{"compound": "Nb2CoAl3", "space_group": "Cmmm", "method": "PBEsol+DMFT", "γ_el [mJ/(mol K²)]": 17.460}
{"compound": "AlTiSiN", "space_group": "P63mc", "method": "PBEsol+DMFT", "γ_el [mJ/(mol K²)]": 6.568}
{"compound": "Cu4S3O", "space_group": "I-42m", "method": "PBEsol+DMFT", "γ_el [mJ/(mol K²)]": 5.904}
{"compound": "CsCl-type TiRu", "system": "under uniaxial strain of -1.5% in the [111] direction", "method": "PBEsol+DMFT", "γ_el [mJ/(mol K²)]": 1.316}
{"compound": "Mg3RhAg2", "space_group": "P4/mmm", "system": "(110)-oriented surface, 11.2 Å thick layer", "method": "PBEsol+DMFT", "γ_el [mJ/(mol K²)]": 4.704}
{"compound": "SrCaCuO2F2", "space_group": "Cmcm", "method": "PBEsol+DMFT", "remark": "doubtful: the run may have ended in a false, metastable or unconverged electronic or spin state", "γ_el [mJ/(mol K²)]": 5.600}
{"compound": "3R-NbS2", "space_group": "R3m", "system": "+1% biaxial strain in the (0001) plane", "expt.": "NbS2 (P63/mmc): Sommerfeld coefficient = 18.39 mJ/(mol K²) (below 10 K, from the heat capacity, on a polycrystal)", "method": "PBEsol+DMFT", "γ_el [mJ/(mol K²)]": 7.956}
{"compound": "Ta4Ru3", "space_group": "P6/mmm", "method": "PBEsol+DMFT", "γ_el [mJ/(mol K²)]": 30.051}
{"compound": "Ta4NiPt", "space_group": "I422", "method": "PBEsol+DMFT", "γ_el [mJ/(mol K²)]": 12.828}
{"compound": "D019 MoCo3", "space_group": "P63/mmc", "method": "PBEsol+DMFT", "γ_el [mJ/(mol K²)]": 19.408}
{"compound": "rhombohedral Ni3C", "method": "PBEsol+DMFT", "γ_el [mJ/(mol K²)]": 8.144}
{"compound": "Zr2Sc2Co3Ga", "space_group": "P4/mmm", "system": "periodic 4/4 multilayer", "method": "PBEsol+DMFT", "γ_el [mJ/(mol K²)]": 21.888}